Simulation summary

monoclinic BiBeF5 in C2/c by DFT-r2SCAN → principal component of the electric field gradient at the bismuth site -13.1 ×10²¹ V/m², EFG asymmetry parameter η at the Bi site 0.75, unsigned quadrupole coupling constant (QCC) of Bi 134 MHz, position of the highest-frequency peak in the bismuth NQR spectrum 21.3 MHz, principal component of the electric field gradient at the beryllium site -0.064 ×10²¹ V/m², EFG asymmetry parameter η at the Be site 0.26
rhombohedral Na3Tl4 in R-3m by DFT-r2SCAN → calculated density 7.35 g/cm³, energy relative to the most stable decomposition products -2 meV atom⁻¹, E_coh per atom 1.81 eV atom⁻¹, DOS at the Fermi level 0.33 per eV per atom
orthorhombic MgPtGe2 in Cmcm by DFT-r2SCAN → imaginary part of the interband dielectric function at 0.5 eV 36, imaginary part of the interband dielectric function at 0.75 eV 48, imaginary part of the interband dielectric function at 1 eV 38, imaginary part of the interband dielectric function at 1.25 eV 34, imaginary part of the interband dielectric function at 1.5 eV 30, imaginary part of the interband dielectric function at 2 eV 21
CdSnSbP in I212121 by DFT-r2SCAN → r2SCAN Eg w/o SOC 0.10 eV
orthorhombic La3Mg4Cu4 in Immm by DFT-r2SCAN → imaginary part of the interband dielectric function at 3 eV 7.2, imaginary part of the interband dielectric function at 5 eV 5.7
Ti4PtZn, (101)-oriented slab, thickness ~9 Å, Mn replacing the outermost Ti atoms by DFT-PBEsol → net spin moment 0.62 μB/atom
cubic Ir4PtBe16Ge3 in P-43m by DFT-r2SCAN → volume per atom 9.8 A^3/atom
tetragonal Ti2FeNiSn2 in P-4m2 by DFT-r2SCAN → shear modulus G 56 GPa, Young modulus 146 GPa
monoclinic TeO2 in C2/c by r2SCAN+rVV10 shifted to the HSE06 gap → optical absorption edge at 1 μm⁻¹ (direct transitions only) 4.79 eV, calculated absorption edge offset above Eg 1.02 eV, optical absorption edge at 10 μm⁻¹ (direct transitions only) 4.81 eV, direct-transition absorption coefficient α(589 nm) 0.00 per μm, ideal solar cell efficiency for a 0.5 μm thick absorber with direct absorption only 0.0 %
CsYHgSe3 in Cmcm by PET-OMat-S+D3(BJ) (machine-learned potential) → volume per atom 30.8 A^3/atom; vs observed: volume 30.65 Å³/atom (153 K, diffraction)
Mg2GaO2(BO3) in Pbam by DFT-r2SCAN → c-axis electron effective mass 0.34 m_0, electron effective mass along b 0.44 m_0, me*[100] 0.47 m_0
RbHgInBr6 in P312 by DFT-PBEsol → me* 0.42 m_0
orthorhombic Pt2FeAl in Pmmn by DFT-r2SCAN → plasma frequency 4.25 eV, square root of the mean-square Fermi velocity 5.00 ×10⁵ m/s, electrical resistivity times electron MFP 15.6 ×10⁻¹⁶ Ω m², minimum unscreened plasma frequency 2.68 eV, ωp,max 4.96 eV, ρ × λ (best axis) 11.9 ×10⁻¹⁶ Ω m²
rhombohedral Rh2S3 in R-3c, calculated at 300 K by DFT-r2SCAN → phonon frequency below which 50% of the heat is carried for a grain size of 100 nm 105 cm⁻¹, phonon frequency below which 90% of the heat is carried for a grain size of 100 nm 171 cm⁻¹
ErS contact to ZnSe (110) by DFT-r2SCAN → specific interface energy γi -0.49 J/m²
orthorhombic ScGe3 in Cmcm, (010) slab, terminated by 2 Ge, with Sc beneath by DFT-r2SCAN → Ge surface-atom displacement along the outward normal, referenced to the slab center 0.01 angstrom